Compound  Space group  Case  Functional  Remark  Result  measured
NbTa₂ intermetallic  Fd-3m  -  PBEsol+DMFT  -  largest lasting moment of a d shell in the paramagnet 0.103 μB; largest instantaneous moment of a d shell 1.758 μB; mass enhancement of the quasiparticles 1.045  -
IrI2Cl  C2/m  -  HSE  -  calculated layer band gap 2.67 eV  -
2H-SiC  P63mc  carriers: electrons  PBEsol, with HSE06's band energies  -  acoustic phonons' share of the electrons' resistance, to the nearest 5% 25 %; electrons' density-of-states mass on HSE06's bands 0.56 mₑ  -
barium magnesium aluminum germanide Ba₂Mg₄AlGe₃  P-4m2  -  r²SCAN  -  permittivity at 633 nm (ε1) 9.0; permittivity at 633 nm (ε2) 12  -
Ru (0001)/VN (110) (rock salt type) interface  -  -  r2SCAN+rVV10  -  work of separation 4.18 J/m²; work of adhesion (at most twice the metal's surface energy) 4.18 J/m²; contact angle 73.3 degrees; spacing 1.78 Å  -
C₁₃H₁₆N₂S  P-1  -  r2SCAN+rVV10  -  shear modulus 5.2 GPa; Young's modulus 13.3 GPa; Poisson ratio 0.29; density 1.29 g/cm³; hydrostatic bulk modulus 10.5 GPa; universal anisotropy index 1.5  -
BaMg₅Ag₂ intermetallic  Immm  (1 0 0)-oriented surface, top layer BaMg₅Ag₂, then BaMg₅Ag₂  r²SCAN  -  tensile surface stress averaged over directions 0.4 N/m  -
lanthanum europium platinum germanide LaEuPt₂Ge₄  Amm2  -  r²SCAN  -  electrons per atom (filled shells, Eu 4f) 6.8; band centre from the Fermi level (filled shells, Eu 4f) -0.37 eV; electrons per atom (filled shells, Pt 5d) 8.9; band centre from the Fermi level (filled shells, Pt 5d) -4.11 eV; electrons per atom (filled shells, Ge 4s) 1.4; band centre from the Fermi level (filled shells, Ge 4s) -8.91 eV  -
Sc₅Rh₄Pd intermetallic  P4/mmm  -  r²SCAN  -  permittivity at 633 nm (ε1) -5.5; permittivity at 633 nm (ε2) 10  -
B2 AlNi  Pm-3m  -  LDA  -  volume 11 Å³/atom  volume 11.96 Å³/atom (diffraction)
Ba₂P₂Se₆  R-3  -  r2SCAN+rVV10  -  volume 28 Å³/atom  Ba2P2Se6 (P21/c): volume 28.68 Å³/atom (diffraction)
In₂O₇Pd₂ pyrochlore  -  n-type carriers  r2SCAN+SOC  The electrons are so heavy that they may hop rather than move in bands, which the calculation assumes  Seebeck coefficient at 600 K (doping 1e+18 per cm³) -866 μV/K; Seebeck coefficient at 600 K (doping 1e+19 per cm³) -668 μV/K; Seebeck coefficient at 600 K (doping 1e+20 per cm³) -470 μV/K; Seebeck coefficient at 600 K (doping 1e+21 per cm³) -272 μV/K  -
Mn₂CoAu intermetallic  P4/mmm  -  r²SCAN  -  net magnetic moment 0.0 μB/atom  -
AlNTi₂ MAX phase  -  -  GGA-PBEsol  -  phonon-limited resistivity at 300 K 18 μΩ cm  resistivity 35.002 μΩ cm (MAX phase, polycrystal, conductivity of a pellet)
GeHgS  Pmmn  hole transport  HSE06+SOC  -  Seebeck coefficient at 900 K (doping 1e+18 per cm³) -10 μV/K; Seebeck coefficient at 900 K (doping 1e+19 per cm³) -8 μV/K; Seebeck coefficient at 900 K (doping 1e+20 per cm³) 7 μV/K; Seebeck coefficient at 900 K (doping 1e+21 per cm³) 41 μV/K  -
8H-ZnS  P63mc  -  r²SCAN  -  volume 20 Å³/atom  volume 19.71 Å³/atom (8-layer polytype, diffraction)